HfSb (P6_3/mmc); DFT (r2SCAN); minimum eigenvalue of the electron-phonon resistivity tensor ρ_e-ph at 300 K 16.93 μΩ·cm; electrical resistivity anisotropy ratio (max/min) 3.87; phonon contribution to the resistivity at 77 K (Ziman formula, r2SCAN meta-GGA) 6.87 μΩ·cm; temperature coefficient of the phonon-limited resistivity at 300 K in r2SCAN 0.35 % per K; Drude relaxation time at 300 K (r2SCAN) 11.8 fs; plasma energy ħω_p (r2SCAN) 3.51 eV
InMg5Si (P4/mmm); DFT (r2SCAN); minimum eigenvalue of the electron-phonon resistivity tensor ρ_e-ph at 300 K 14.75 μΩ·cm; electrical resistivity anisotropy ratio (max/min) 1.18; phonon contribution to the resistivity at 77 K (Ziman formula, r2SCAN meta-GGA) 2.50 μΩ·cm; temperature coefficient of the phonon-limited resistivity at 300 K in r2SCAN 0.364 % per K; Drude relaxation time at 300 K (r2SCAN) 12.6 fs; plasma energy ħω_p (r2SCAN) 5.00 eV
BiPdMg (F-43m); DFT (PBEsol); minimum eigenvalue of the electron-phonon resistivity tensor ρ_e-ph at 300 K 10.30 μΩ·cm; electrical resistivity anisotropy ratio (max/min) 1.00; phonon contribution to the electrical resistivity at 77 K (Ziman formula) 1.96 μΩ·cm; relative temperature coefficient of the electron-phonon resistivity, d(ln ρ)/dT, at 300 K 0.35 % per K; Drude relaxation time at 300 K 13.7 fs; DFT-PBEsol intraband plasma frequency 5.90 eV
IrCoBaGe2 (I-4m2); DFT (PBEsol); minimum eigenvalue of the electron-phonon resistivity tensor ρ_e-ph at 300 K 14.33 μΩ·cm; electrical resistivity anisotropy ratio (max/min) 2.53; phonon contribution to the electrical resistivity at 77 K (Ziman formula) 4.44 μΩ·cm; relative temperature coefficient of the electron-phonon resistivity, d(ln ρ)/dT, at 300 K 0.35 % per K; Drude relaxation time at 300 K 24.8 fs; DFT-PBEsol intraband plasma frequency 2.87 eV
AlNiTh (P-62m); DFT (PBEsol); minimum eigenvalue of the electron-phonon resistivity tensor ρ_e-ph at 300 K 31.90 μΩ·cm; electrical resistivity anisotropy ratio (max/min) 2.37; phonon contribution to the electrical resistivity at 77 K (Ziman formula) 10.11 μΩ·cm; relative temperature coefficient of the electron-phonon resistivity, d(ln ρ)/dT, at 300 K 0.35 % per K; Drude relaxation time at 300 K 13.3 fs; DFT-PBEsol intraband plasma frequency 2.66 eV
Ba3Al2Ge2 (Immm); DFT (r2SCAN); minimum eigenvalue of the electron-phonon resistivity tensor ρ_e-ph at 300 K 50.76 μΩ·cm
ZrLuCN (P4/mmm); DFT (PBEsol); minimum eigenvalue of the electron-phonon resistivity tensor ρ_e-ph at 300 K 15.11 μΩ·cm; electrical resistivity anisotropy ratio (max/min) 1.13; phonon contribution to the electrical resistivity at 77 K (Ziman formula) 1.07 μΩ·cm; relative temperature coefficient of the electron-phonon resistivity, d(ln ρ)/dT, at 300 K 0.48 % per K; Drude relaxation time at 300 K 35.0 fs; DFT-PBEsol intraband plasma frequency 2.98 eV
Cu2CaNaAs2 (P-3m1); DFT (r2SCAN); minimum eigenvalue of the electron-phonon resistivity tensor ρ_e-ph at 300 K 8.89 μΩ·cm
BiPt2Sb (P-6m2); DFT (r2SCAN); minimum eigenvalue of the electron-phonon resistivity tensor ρ_e-ph at 300 K 14.79 μΩ·cm; electrical resistivity anisotropy ratio (max/min) 1.41; phonon contribution to the resistivity at 77 K (Ziman formula, r2SCAN meta-GGA) 3.64 μΩ·cm; temperature coefficient of the phonon-limited resistivity at 300 K in r2SCAN 0.34 % per K; Drude relaxation time at 300 K (r2SCAN) 6.4 fs; plasma energy ħω_p (r2SCAN) 6.83 eV
NaAuCd4As2 (R-3m); DFT (PBEsol); minimum eigenvalue of the electron-phonon resistivity tensor ρ_e-ph at 300 K 12.49 μΩ·cm; electrical resistivity anisotropy ratio (max/min) 28.29; ρ(300 K) for 8 nm × 8 nm wire 30.5 μΩ·cm
NbN (P-62m); DFT (PBEsol); minimum eigenvalue of the electron-phonon resistivity tensor ρ_e-ph at 300 K 15.16 μΩ·cm; electrical resistivity anisotropy ratio (max/min) 1.09; phonon contribution to the electrical resistivity at 77 K (Ziman formula) 1.02 μΩ·cm; relative temperature coefficient of the electron-phonon resistivity, d(ln ρ)/dT, at 300 K 0.46 % per K; Drude relaxation time at 300 K 32.0 fs; DFT-PBEsol intraband plasma frequency 3.13 eV [experimental value: NbN (Fm-3m): plasma energy 8.89 eV (film, Drude-Lorentz fit to a published dielectric function)]
Cu10KSe2 (P4/mmm); DFT (PBEsol); minimum eigenvalue of the electron-phonon resistivity tensor ρ_e-ph at 300 K 12.94 μΩ·cm; electrical resistivity anisotropy ratio (max/min) 5.20; phonon contribution to the electrical resistivity at 77 K (Ziman formula) 3.35 μΩ·cm; relative temperature coefficient of the electron-phonon resistivity, d(ln ρ)/dT, at 300 K 0.351 % per K; Drude relaxation time at 300 K 18.4 fs; DFT-PBEsol intraband plasma frequency 3.88 eV